First-principles data

[r2SCAN + spin-orbit coupling] scandium cobalt rhodium boride ScCoRh₂B (P4/mmm): spin magnetisation = 0.18 T
[r2SCAN + spin-orbit coupling] Ir-Co-Ga compound Ir₂CoGa (Fm3̄m): spin magnetisation = 0.57 T
[r2SCAN + spin-orbit coupling] lithium aluminum chromium telluride LiAlCr₄Te₈ (F4̄3m): spin magnetisation = 0.38 T
[r2SCAN + spin-orbit coupling] scandium iron boride ScFe₄B₂ (Cmmm): spin magnetisation = 1.32 T
[r2SCAN + spin-orbit coupling] Cr-Mn-Pt compound CrMnPt₁₄ (P4/mmm): spin magnetisation = 0.11 T
[r2SCAN + spin-orbit coupling] zinc manganese selenide ZnMn₂Se₄ (Fd3̄m): spin magnetisation = 0.62 T
[r2SCAN + spin-orbit coupling] Mn2VAl (P4/mmm): spin magnetisation = 0.84 T; vs experimental value: Mn2VAl (full Heusler, Fm-3m): saturation moment per atom 0.485 μB (5 K, magnetisation)
[r2SCAN + spin-orbit coupling] Sc-Co-Ni-Rh compound Sc₄CoNi₂Rh (R3̄m): spin magnetisation = 0.16 T
[r2SCAN + spin-orbit coupling] Fe-Rh-Zn compound Fe₃Rh₄Zn (R3̄m): spin magnetisation = 1.50 T
[r2SCAN + spin-orbit coupling] Y-Mn-Ag compound Y₂MnAg (P4/mmm): spin magnetisation = 0.48 T
[r2SCAN + spin-orbit coupling] GeV₄Te₈ (F4̄3m): spin magnetisation = 0.25 T
[r2SCAN + spin-orbit coupling] W-Cr-Ni-Ir compound WCrNiIr (Pmmm): spin magnetisation = 0.22 T
[r2SCAN + spin-orbit coupling] Ni-Pd compound Ni₄Pd₅ (I4/mmm): spin magnetisation = 0.50 T
[r2SCAN + spin-orbit coupling] V₄SiTe₈ (F4̄3m): spin magnetisation = 0.27 T
[r2SCAN + spin-orbit coupling] Zr-Co-Zn compound Zr₅Co₆Zn (Immm): spin magnetisation = 0.27 T
[r2SCAN + spin-orbit coupling] CrMnRuSb (F-43m): spin magnetisation = 0.31 T